First-principles data

BaIn2Ga2 (space group I4/mmm), under biaxial strain of +2.4% in the (110) plane
functional: DFT-PBEsol
V/N: 25.9 A^3/atom

CrN6H18I7 (space group C2/m)
functional: r2SCAN+U+rVV10
V/N: 15.5 A^3/atom

NaSmCl4 (space group P-1)
functional: r2SCAN+rVV10
V/N: 25.2 A^3/atom

HfTiFe4 (space group F-43m)
functional: DFT-r2SCAN
V/N: 13.9 A^3/atom

Mn3Si (space group Pm-3n), spins ferromagnetic
functional: DFT-PBEsol
V/N: 10.7 A^3/atom
expt.: Mn3Si (Fm-3m): volume = 11.71 Å³/atom (diffraction)

MnZnSb (space group P2_1/m)
functional: DFT-r2SCAN
V/N: 19.0 A^3/atom

ScAsS (space group P3m1)
functional: DFT-r2SCAN
V/N: 21.4 A^3/atom

AuIn8Sn2 (space group C2/m)
functional: DFT-r2SCAN
V/N: 26.5 A^3/atom